First-principles data

r2SCAN predicts that Zr₈Co₉Sb₈ (F4̄3m) has a theoretical E_gap of 0.00 eV. PBE gives LiRh₂Sn (Fm3̄m) a theoretical E_gap of 0.00 eV. PBEsol predicts that SrMgO2 (P4/mmm) has a theoretical E_gap of 1.81 eV. Measurements on unstrained LiI (Fm-3m) find a band gap of 5.9 eV. GW (G₀W₀@PBE) gives LiI (Fm-3m) (-1% uniaxial strain along [001]) a theoretical E_gap of 6.00 eV. Experimentally, SrCl2 (Fm-3m) has a band gap of 7.5 eV. GW (G₀W₀@LDA) gives fluorite-type strontium chloride (Fm3̄m) a theoretical E_gap of 7.73 eV. HSE06 predicts that Rb2Sn2O3 (Pmmn) has a theoretical E_gap of 1.91 eV. In experiments on MgO (Fm-3m), the band gap is 7.8 eV. HSE06 gives MgO (magnesium oxide) a theoretical E_gap of 6.59 eV. GW (G₀W₀@r2SCAN) gives Hg₃AlOF₇ (P3m1) a theoretical E_gap of 3.87 eV. PBEsol gives BaTaNbO₆ (P6₃) a theoretical E_gap of 3.87 eV. In experiments on HfV2 (Fd-3m), the band gap is 0 eV (C15 Laves (MgCu2 type), a metal, no gap). r2SCAN predicts that C15 HfV₂ (Fd3̄m) has a theoretical E_gap of 0.00 eV. Experiment gives Nb3Os (Pm-3n) a band gap of 0 eV (A15, a metal, no gap). revPBE gives Cr3Si-type Nb₃Os a theoretical E_gap of 0.00 eV. Experimentally, unstrained Li (R-3m) has a band gap of 0 eV (a metal, no gap). PBEsol predicts that 9R Li (R-3m) (+1.12% shear strain between [11-20] and [0001]) has a theoretical E_gap of 0.00 eV. DD-r2SCANH with spin-orbit coupling gives Na3AgS2 (Ibam) a theoretical E_gap of 4.30 eV. r2SCAN+U predicts that LiFe₂F₇ (C2/c) has a theoretical E_gap of 4.15 eV. HSE06+D3 gives SbBr₃ (antimony tribromide) (R3̄) a theoretical E_gap of 3.40 eV. DD-RSH-CAM with spin-orbit coupling predicts that Cd7In2Te10 (C2) has a theoretical E_gap of 1.61 eV. B3LYP gives BaTiF6 (R-3m) a theoretical E_gap of 6.73 eV. HSE06 gives CuNbBr₆ (R3̄) a theoretical E_gap of 1.40 eV. PBE0 gives Ca₃P₂ (calcium phosphide) (P3̄m1) (+2% uniaxial strain along [11-20]) a theoretical E_gap of 2.02 eV. HSE06 gives TiSiSe4 (Cmcm) a theoretical E_gap of 0.00 eV. r2SCAN+rVV10 predicts that NbWHf₂O₈ (Pm) has a theoretical E_gap of 0.00 eV. When BN (zincblende, F-43m) at ambient pressure is measured, the band gap is 6.4 eV (300 K, indirect). GW (G₀W₀@PBE) predicts that c-boron nitride (at 6 GPa) has a theoretical E_gap of 6.08 eV. r2SCAN predicts that LaZn3 (Pm-3m) has a theoretical E_gap of 0.00 eV. PBEsol predicts that NaN3 (R-3m) has a theoretical E_gap of 4.00 eV. HSE06 predicts that K₂NaAlP₂ (Ibam) has a theoretical E_gap of 2.35 eV. HSE06 predicts that Sr₄As₂O (I4/mmm) has a theoretical E_gap of 1.84 eV. PBE+D3(BJ) predicts that LiSbTe₂ (P3̄m1) (-3% uniaxial strain along [0001], other dimensions held) has a theoretical E_gap of 0.52 eV. When MgAl2S4 (Pnma) is measured, the band gap is 4.14 eV (single crystal, 300 K, optical energy gap). r2SCAN gives MgAl₂S₄ (magnesium thioaluminate) (R3̄m) a theoretical E_gap of 2.51 eV. Experiment gives ScCuO2 (R-3m) an optical gap of 3.88 eV (3-layer polytype, powder, UV-vis absorption spectra). PBE0 gives 3R-ScCuO₂ a theoretical E_gap of 4.34 eV. r2SCAN gives NaLuHg₂F₆ (Cmcm) a theoretical E_gap of 2.19 eV. HSE06 predicts that KCl₂F (P6̄m2) has a theoretical E_gap of 4.33 eV. r2SCAN+rVV10 predicts that Pb₂ThO₄ (I4/mmm) has a theoretical E_gap of 2.25 eV.